| Crystal | Symmetry | System | Theory | Remark | Result | experimental value |
|---|---|---|---|---|---|---|
| AlPO₄ | #83 | - | HSE06 | - | calculated min. direct gap 6.23 eV | - |
| SrV₂O₅ | #59 | - | HSE06 | - | calculated min. direct gap 3.33 eV | - |
| Ti₂TcO₆ | #136 | - | r2SCAN+U | - | calculated min. direct gap 1.39 eV | - |
| Fr₂HgH₄ | #62 | - | r²SCAN | - | calculated min. direct gap 3.48 eV; calculated band-gap energy (incl. SOC) 3.43 eV; calculated smallest same-k valence-to-conduction gap with SOC 3.45 eV | - |
| RbInPo₂ | #140 | - | HSE06 | - | calculated min. direct gap 1.67 eV; calculated band-gap energy (incl. SOC) 0.70 eV; calculated smallest same-k valence-to-conduction gap with SOC 0.98 eV | - |
| Ba2B10O17 | P-1 | - | r²SCAN | - | calculated min. direct gap 6.55 eV | - |
| RbCuZrSe₃ | #63 | structure relaxed with r2SCAN+rVV10 | HISS | - | calculated min. direct gap 1.32 eV | band gap 0.95 eV (diffuse reflectance) |
| Zn₂OSe | #4 | - | r2SCAN+rVV10 | - | calculated min. direct gap 1.00 eV | - |
| Ba3SrSb2O9 | P-3m1 | - | HSE06 | - | calculated min. direct gap 2.89 eV; calculated band-gap energy (incl. SOC) 2.73 eV; calculated smallest same-k valence-to-conduction gap with SOC 2.86 eV | - |
| MgTiN₂ | #166 | - | HSE06 | - | calculated min. direct gap 2.56 eV | - |
| Fr(H2SeO3)(HSeO3) | P1 | - | r²SCAN | - | calculated min. direct gap 4.68 eV; calculated band-gap energy (incl. SOC) 4.68 eV; calculated smallest same-k valence-to-conduction gap with SOC 4.68 eV | - |
| phenacite-type Li₂WO₄ | - | - | HSE06 | - | calculated min. direct gap 6.94 eV | - |
| In₂Se₂S | #109 | - | HSE06 | - | calculated min. direct gap 2.33 eV; calculated band-gap energy (incl. SOC) 2.26 eV | - |
| GaVO3 | Pnma | - | HSE06 | - | calculated min. direct gap 2.85 eV | - |
| In₂S₃ | #70 | - | HSE06 | - | calculated min. direct gap 1.93 eV | In2S3 (β, I41/amd): smallest direct gap 2.0 eV (300 K, optical) |
| SrSnSe2 | R-3m | - | r2SCAN+rVV10 | - | calculated min. direct gap 1.32 eV; calculated band-gap energy (incl. SOC) 1.26 eV | - |
| BiMgTaO5 | Pbca | - | r²SCAN | - | calculated min. direct gap 3.72 eV; calculated band-gap energy (incl. SOC) 3.22 eV | - |
| C₁₂H₈CuIN₂ | #2 | - | r2SCAN+rVV10 | - | calculated min. direct gap 0.94 eV; calculated band-gap energy (incl. SOC) 0.90 eV | - |
| RbCu₂VS₄ | #40 | - | HSE06 | - | calculated min. direct gap 2.23 eV | band gap 1.45 eV (optical measurement) |
| PbSnS₂ | #11 | - | HSE06 | - | calculated min. direct gap 1.59 eV | - |
| Rb₃I₂Br | #71 | - | HSE06 | - | calculated min. direct gap 4.92 eV; calculated band-gap energy (incl. SOC) 4.62 eV; calculated smallest same-k valence-to-conduction gap with SOC 4.62 eV | - |
| LiPuCl₆ | #162 | - | HSE06 | - | calculated min. direct gap 2.15 eV | - |
| NaInNpCl6 | P-31c | - | r2SCAN+rVV10 | - | calculated min. direct gap 1.30 eV; calculated band-gap energy (incl. SOC) 1.09 eV | - |
| Cs₂ZnGe₃Se₈ | #19 | - | r2SCANh | - | calculated min. direct gap 2.40 eV | band gap 2.31 eV (orthorhombic) |
| RbC₄O₃SF₉ | #14 | - | HSE06 | - | calculated min. direct gap 7.61 eV; calculated band-gap energy (incl. SOC) 7.58 eV | - |
| C₄H₆O₂N₂ | #14 | - | HSE06 | - | calculated min. direct gap 6.19 eV; calculated band-gap energy (incl. SOC) 5.85 eV | - |
| K₂NaNbSe₄ | #121 | - | HSE06 | - | calculated min. direct gap 2.29 eV; calculated band-gap energy (incl. SOC) 2.23 eV | - |
| K2CuAs | Cmcm | - | HSE06 | - | calculated min. direct gap 2.02 eV | - |
| Li4P2O7 | C2/c | - | HSE06 | - | calculated min. direct gap 7.62 eV; calculated band-gap energy (incl. SOC) 7.55 eV | - |
| Tm2O3 | R-3c | - | HSE06 | 4f levels left out | calculated min. direct gap 6.21 eV | Tm2O3 (Ia-3): band gap 5.4 eV |
| C18H18N4NiO6 | P-1 | - | HSE06 | - | calculated min. direct gap 3.54 eV | - |
| GdAg₂CrO₄ | #164 | - | HSE06 | - | calculated min. direct gap 3.51 eV | - |